First-principles data

According to r2SCANh, Ga$_{2}$PAs (P3m1) (-0.5% biaxial strain in the (0001) plane) has a theoretical energy gap of 1.86 eV. In the lab, unstrained Ga2PAs (alloy, F-43m) shows a band gap of 2.0 eV (300 K).

According to r2SCAN+rVV10, Ba3Sr3As2P4 (P-62m) has a theoretical energy gap of 0.67 eV.

At the HSE level, a (110)-oriented slab of InZnBa$_{2}$ (about 14 Å thick, with Sr for the outermost Ba) shows a theoretical energy gap of 0.00 eV.

At the GGA-PBEsol level, B3 BeTe (+1% uniaxial strain along [001]) shows a theoretical energy gap of 1.79 eV. In the lab, unstrained BeTe (F-43m) shows a band gap of 2.8 eV (indirect).

At the HSE level, FePd8Ag2 (C2/m) shows a theoretical energy gap of 0.00 eV.

According to HSE, IrScH$_{3}$ (Cmcm) has a theoretical energy gap of 0.00 eV.

At the HSE level, RuGa$_{2}$Sr$_{6}$O$_{12}$ (C2/m) shows a theoretical energy gap of 0.86 eV.

According to HSE, Au$_{2}$Fe (C2/m) has a theoretical energy gap of 0.00 eV.

At the r²SCAN level, SnPd$_{3}$Ca (Cmcm) shows a theoretical energy gap of 0.00 eV.

At the HSE12s level, NbBaS$_{3}$ (Pm$\bar{3}$m) (+0.5% biaxial strain in the (001) plane) shows a theoretical energy gap of 0.00 eV.

According to HSE12+SOC, MgBa$_{2}$F$_{6}$(10$\bar{1}$0) surface (P$\bar{3}$m1) (9.9 Å film) has a theoretical energy gap of 7.26 eV.

According to HSE, Sn$_{2}$AuPdLa(010) surface (P2$_{1}$/m) (9.2 Å film) has a theoretical energy gap of 0.00 eV.

At the DFT-LDA level, TaCo (P4/mmm) (remark: not the ground state) shows a theoretical energy gap of 0.00 eV.

According to GGA-PBEsol, PtCs$_{4}$O$_{4}$(010) surface (C2/m) (13.2 Å film) has a theoretical energy gap of 0.00 eV.

According to r2SCANh, Al3PSb2 (I-4m2) has a theoretical energy gap of 1.63 eV.

At the r²SCAN level, W7Mo4Cr (P1) shows a theoretical energy gap of 0.00 eV.

At the HSE level, MnK$_{4}$S$_{4}$ (P4$_{2}$/nmc) shows a theoretical energy gap of 0.64 eV.

According to GGA-PBEsol, NbTa2Mo (Fm-3m) has a theoretical energy gap of 0.00 eV.

According to HSE, Ge3Si11 (R3m) has a theoretical energy gap of 1.09 eV.

At the BLYP level, delta′-NbN (+2.25% shear strain between [0001] and [1-100]) shows a theoretical energy gap of 0.00 eV. In the lab, unstrained NbN (Fm-3m) shows a band gap of 0 eV (a metal, no gap).

At the HSE level, PaBeSrN$_{3}$ (P2$_{1}$/m) shows a theoretical energy gap of 3.11 eV.

According to HSE, V$_{2}$La$_{2}$N$_{5}$ (P1) has a theoretical energy gap of 1.46 eV.

According to HSE, AuPm$_{3}$O$_{6}$ (P$\bar{1}$) (remark: 4f levels left out) has a theoretical energy gap of 3.45 eV.

At the GW (G0W0@HSE06) level, Al$_{6}$C$_{3}$N$_{2}$ (R$\bar{3}$m) shows a theoretical energy gap of 1.04 eV.

At the GLLB-SC level, SiNH6F (R3m) (at 1 GPa) shows a theoretical energy gap of 9.17 eV.

At the HSE12s level, HfSc$_{2}$S$_{4}$ (Cmmm) shows a theoretical energy gap of 0.00 eV.

At the r2SCAN+rVV10 level, C$_{19}$H$_{16}$BrOP (P2$_{1}$) shows a theoretical energy gap of 3.38 eV.

According to HSE06+D3, Cd$_{4}$SeS$_{3}$ (Pmn2$_{1}$) has a theoretical energy gap of 2.10 eV.

According to HSE, Sc$_{2}$O$_{3}$ (R$\bar{3}$c) has a theoretical energy gap of 6.04 eV. Experiment gives Sc2O3 (Ia-3) a band gap of 5.7 eV.

According to HSE, HfNi$_{2}$K$_{2}$Se$_{4}$ (P$\bar{1}$) has a theoretical energy gap of 0.76 eV.

At the HSE level, BaCs$_{2}$Cl$_{4}$ (Pbam) shows a theoretical energy gap of 6.26 eV.

At the r²SCAN level, Cu$_{2}$AuIr (R3m) (on the lattice of NiAuCu2) shows a theoretical energy gap of 0.00 eV.